First-principles data

- zircon-type gadolinium vanadate, +1.5% biaxial strain in (100), no Poisson relaxation: PET-OMat-S (machine-learned potential) E_strained − E_unstrained 6.040 meV atom⁻¹, mean in-plane normal stress in the tension-positive convention 4.365 GPa
- CsInO2 [I-42d]: r2SCAN with spin–orbit coupling valence-band spin splitting Δv 0.00 meV, conduction-electron spin splitting 0.00 meV
- CaInGaBi [Pmmm]: r2SCAN+rVV10 In NQCC (absolute value) 100 MHz, highest nuclear quadrupole resonance frequency of indium 15.5 MHz, electric field gradient (EFG) Vzz at gallium nuclei -4.45 ×10²¹ V/m², (Vxx − Vyy)/Vzz at the Ga site 0.58, Ga NQCC (absolute value) 18.4 MHz, highest nuclear quadrupole resonance frequency of gallium 9.70 MHz
- alpha'-strontium orthosilicate [Pnma], strontium 3d core state, reference: strontium, in space group 225: r2SCAN meta-GGA binding energy relative to the valence band maximum 131.48 eV, XPS binding energy shift -2.72 eV, initial-state contribution to the core-level shift -4.69 eV, final-state screening contribution to the chemical shift 1.97 eV
- Rb3Rh2H9 [P63/mmc]: r2SCAN meta-GGA average electron effective mass 1.20 m₀
- Ba24FeZr5O36 [P1], (011) surface: r2SCAN meta-GGA surface energy 0.66 J/m^2
- La2MgO4 [Cmce]: r2SCAN meta-GGA high-frequency dielectric constant ε∞ 4.45, frequency of the softest optical mode at the Brillouin-zone center 62 cm^-1, frequency of the highest optical mode at the Γ point (LO–TO splitting included) 704 cm^-1, mean polar phonon frequency 131 cm^-1
- RbCo2SbBr8 [R-3]: r2SCAN+U+rVV10 V/N 31.2 Å^3/atom
- Na2TiGeO5 [P4/nmm]: r2SCAN meta-GGA ΔEf -2.44 eV atom⁻¹
- Ho3NbO7 [P-1]: r2SCAN meta-GGA effective electron mass at 7° to the c direction 1.1 m₀, electron effective mass m* along a direction tilted 10° from the reciprocal axis b* 2.6 m₀
- YZnGa [P63mc], P = 12 GPa: r2SCAN meta-GGA volume change -11.12 %
- RbInI4O12 [C2], +1% biaxial strain in the (001) plane: HSE06 hybrid DFT calculated minimum direct energy gap 4.564 eV
- antiperovskite Sc3AlC, (110) surface, terminated by a half-occupied layer of Sc, with ScAlC beneath: r2SCAN meta-GGA surface energy 1.86 J/m^2
- AgBiS2 [R-3m], electrons: HSE06 with spin–orbit coupling Seebeck coefficient at 600 K and a carrier concentration of 1e+18 cm⁻³ -501 uV/K, Seebeck coefficient at 600 K and a carrier concentration of 1e+19 cm⁻³ -334 uV/K, Seebeck coefficient at 600 K and a carrier concentration of 1e+20 cm⁻³ -146 uV/K, Seebeck coefficient at 600 K and a carrier concentration of 1e+21 cm⁻³ -54 uV/K
- indium [I4/mmm], +3% biaxial strain in (100), no Poisson relaxation: DFT (PBEsol) electron-phonon resistivity at 300 K 11.1 μΩ·cm; vs observed: unstrained In (I4/mmm): resistivity = 8.37 μΩ cm (293 K, handbook value)
- C95H5 glass (ρ = 3.084 g/cm³): r2SCAN+rVV10 (remark: a learned potential made the glass; the glass is under strong stress; this method failed its lab check; its conductivities tend to be low) Allen-Feldman thermal conductivity at 300 K 2.32 W/(m·K), α(300 K) 1.17 mm²/s